First-principles data

* BaH2I in Fmmm, No. 69: DFT-HSE06 computed band gap 3.90 eV
* BaPd3Bi in Imma, No. 74: r2SCAN+rVV10 computed band gap 0.00 eV
* CuSO4 in P-1, No. 2: DFT-HSE06 computed band gap 3.86 eV
* MoO3 in Pnma, No. 62: DFT-HSE06 computed band gap 2.99 eV; vs measured: band gap 2.9 eV
* RbHgNO3Cl2 in P63/mmc, No. 194: DFT-PBEsol computed band gap 3.04 eV
* A15 Cr3Si: rVV10 computed band gap 0.00 eV; vs measured: band gap 0 eV (A15, metallic, no gap)
* A15 Nb3Sn, -1.6% uniaxial strain along [001]: WC computed band gap 0.00 eV; vs measured: unstrained Nb3Sn (A15, Pm-3n): band gap 0 eV (a metal, no gap)
* GdAgSeS in P21, No. 4: DFT-HSE06 computed band gap 1.94 eV
* Rb3DyTm2O6 in C2/m, No. 12: DFT-HSE06 (remark: 4f levels left out) computed band gap 5.12 eV
* Ba2SiSe5 in Cm, No. 8: HISS computed band gap 2.24 eV
* Ho2SiO4Se in Pbcm, No. 57: DFT-HSE06 (remark: 4f levels left out) computed band gap 3.72 eV
* CaMoO4 in Cmcm, on the lattice of SrMoO4: DFT-HSE06 computed band gap 5.39 eV; vs measured: unstrained CaMoO4 (I41/a): band gap 3.87 eV (powder, optical band gap)